Computed values

When orthorhombic ZnBeF4 (zinc tetrafluoroberyllate) in Cmcm, no. 63 is calculated with a hybrid's calculation of manganese's light (HSE06 ΔSCF on r²SCAN+U's structure, scaled to measurement), the Eem(Mn²⁺) is 2.17 eV. We ran r²SCAN+rVV10 with HSE06 band edges on a substitutional N impurity at the Te site in orthorhombic BaY2Te4 in Pnma, no. 62 (site 4c at 0.09 0.25 0.58, in the growth that favours it most) and found that its defect formation energy at the valence band maximum (q = 0) is 2.14 eV and its defect formation energy at the valence band maximum (q = -1) is 2.17 eV.